First-principles data

AgBC4N4 (silver tetracyanoborate) in P-43m
functional: G0W0+BSE
lowest direct exciton binding energy: 1.847 eV
energy of the first bright exciton: 5.922 eV
onset of the high-absorption region (α ≥ 10/μm): 5.755 eV
optical reflectance for 589 nm light: 4.955 %
real refractive index (589 nm): 1.573

Er2CuS2O14Te2 in P-1
functional: r²SCAN
cell volume per atom: 13.1 A^3/atom
experimental value: volume 13.23 Å³/atom (298 K, diffraction)

Li3NbO4 (lithium orthoniobate) in Pmn21, p-type transport
functional: HSE06+SOC
remark: The holes are so heavy that they may hop rather than move in bands, which the calculation assumes
Seebeck coefficient α for a doping density of 1e+18/cm³ at 300 K: 798 μV K⁻¹
Seebeck coefficient α for a doping density of 1e+19/cm³ at 300 K: 600 μV K⁻¹
Seebeck coefficient α for a doping density of 1e+20/cm³ at 300 K: 403 μV K⁻¹
Seebeck coefficient α for a doping density of 1e+21/cm³ at 300 K: 215 μV K⁻¹

Ba3Ge2Si2Se in Pnma, neutral Va_{Se}, at the Se-rich extreme
functional: r²SCAN
defect formation enthalpy ΔH_f: 4.73 eV

Na2Cl3F6 in C2/c
functional: r2SCAN shifted to the HSE06 gap
high-frequency dielectric constant: 33.4
Δn (long-wavelength limit): 8.134
birefringence at a wavelength of 589 nm: 2.014
E_onset (direct absorption, α = 1/μm): 0.36 eV
calculated absorption edge offset above E_g: 0.02 eV

PdNbTi in P4/nmm
functional: r²SCAN
G-modulus: 45.9 GPa
Young's modulus E: 126 GPa
Poisson's ratio: 0.37
mass per unit volume: 8.33 g/cm3
bulk modulus B: 158 GPa
universal anisotropy index (5G_V/G_R + K_V/K_R − 6): 0.39

NiFeScP2 in I-4m2
functional: r²SCAN
NN Fe–P separation: 2.22 Å
NN Ni–P separation: 2.22 Å
NN Sc–P separation: 2.88 Å

Ca2Pt3Cu in P63/mmc
functional: r²SCAN
real part of the dielectric constant at a wavelength of 633 nm: -1.3
dielectric loss factor ε″ at 633 nm wavelength: 19